Simulation summary

Task: estimate the HSE06 result for NbVS4Br4 [C2].
Answer: calculated band gap 2.24 eV

Task: estimate the GGA-PBE result for LuScAlN3 [Imm2].
Answer: calculated band gap 0.34 eV

Task: estimate the GGA-PBEsol result for NaBaIrH6 [F-43m].
Answer: calculated band gap 3.13 eV

Task: estimate the HSE06 result for CeZnAsN [R-3m].
Answer: calculated band gap 0.85 eV

In the lab, Mn2O3 (Ia-3) shows a band gap of 1.4 eV (film, optical absorptance).
Task: estimate the r2SCAN+U result for Mn2O3 [Ia-3].
Answer: calculated band gap 0.00 eV

Q: What does HSE06 give for BiBr2Cl [Pnma]?
A: The calculated band gap is 3.60 eV.

Task: estimate the r2SCAN+U result for Na2Ca3V2F12 [Cm].
Answer: calculated band gap 2.87 eV

Experimentally, ZrO2 (phase not stated) has a band gap of 5.8 eV (gate oxide).
Q: What does DD-r2SCANH with spin-orbit coupling give for rutile-type ZrO2 [P42/mnm]?
A: The calculated band gap is 6.05 eV.